When C7H5NO5Sr [#2] is calculated with r²SCAN+rVV10, the cell volume per atom is 9.9 Å³/atom. In the lab, it shows a volume of 10.21 Å³/atom (293 K, diffraction).
We ran r2SCAN on Fe2Pt5Al [#55] and found that its cell volume per atom is 14.4 Å³/atom.
We ran vdW-DF-cx on defect chalcopyrite CdAl2Te4 [I-4] and found that its cell volume per atom is 32.5 Å³/atom.
We ran r²SCAN+rVV10 on LiPdCl4 [#2] and found that its cell volume per atom is 20.9 Å³/atom.
We ran r2SCAN on Ca3Zn2Al4 [#12] and found that its cell volume per atom is 22.0 Å³/atom.
When AgBi5Nb4O18 [#8] is calculated with r²SCAN+rVV10, the cell volume per atom is 13.3 Å³/atom.
We ran r²SCAN+rVV10 on NbCuAu3As3 [C2/m] and found that its cell volume per atom is 17.4 Å³/atom.
When LiBe2AlO4 [#156] is calculated with r2SCAN, the cell volume per atom is 7.5 Å³/atom.
We ran r²SCAN+rVV10 on LaBN2 [#2] and found that its cell volume per atom is 12.6 Å³/atom. In experiments on it, the volume is 12.64 Å³/atom (diffraction).
When YSc3Cu2 [#26] is calculated with r2SCAN, the cell volume per atom is 21.4 Å³/atom.
When Y2AgAu3In2 [#115] is calculated with TM, the cell volume per atom is 20.5 Å³/atom.
When Mg2BN2Br [C2/c] is calculated with r2SCAN, the cell volume per atom is 15.4 Å³/atom.
When Fe3Ir4Si [#139] is calculated with PBEsol (remark: not the ground state), the cell volume per atom is 12.8 Å³/atom.
We ran HSE06 on Mg2RuH6 [#225] (-2% axial strain in the [111] direction) and found that its cell volume per atom is 7.8 Å³/atom.
When WMnCo2 [P4/mmm] is calculated with r2SCAN, the cell volume per atom is 12.8 Å³/atom.
We ran optPBE-vdW on ZnInSbTe [#160] and found that its cell volume per atom is 33.7 Å³/atom.